{"formula": "AlSbO4", "sg": "I41md", "xc": "r2SCAN", "bandgap (r2SCAN, SOC not included) [eV]": 2.35}
{"formula": "F2OSi", "sg": "Pbcm", "xc": "r2SCAN", "bandgap (r2SCAN, SOC not included) [eV]": 7.34}
{"formula": "F4LiMgNa", "sg": "Imma", "xc": "r2SCAN", "bandgap (r2SCAN, SOC not included) [eV]": 7.40}
{"formula": "SrCuScS3", "sg": "C2/m", "xc": "r2SCAN", "bandgap (r2SCAN, SOC not included) [eV]": 0.57, "lab value": "SrCuScS3 (Cmcm): band gap = 2.24 eV (powder, diffuse reflectance)"}
{"formula": "H4Sn", "sg": "C2/c", "xc": "r2SCAN", "bandgap (r2SCAN, SOC not included) [eV]": 5.18}
{"formula": "Na2ZrGeTe4", "sg": "P2/m", "xc": "r2SCAN", "bandgap (r2SCAN, SOC not included) [eV]": 0.23}
{"formula": "C2H6BaN4O5", "sg": "P2_1/c", "xc": "r2SCAN", "bandgap (r2SCAN, SOC not included) [eV]": 4.80}
{"formula": "HfO6Ra2Sn", "sg": "Fm-3m", "xc": "r2SCAN", "bandgap (r2SCAN, SOC not included) [eV]": 4.39}
{"formula": "Bi5CuS8", "sg": "C2", "xc": "r2SCAN", "bandgap (r2SCAN, SOC not included) [eV]": 0.27}
{"formula": "Na2Se4SrTh", "sg": "P2/m", "xc": "r2SCAN", "bandgap (r2SCAN, SOC not included) [eV]": 2.37}
{"formula": "Bi2O5Rb4", "sg": "Cm", "xc": "r2SCAN", "bandgap (r2SCAN, SOC not included) [eV]": 3.32}
{"formula": "CdF12Sb2", "sg": "P-1", "xc": "r2SCAN", "bandgap (r2SCAN, SOC not included) [eV]": 5.05}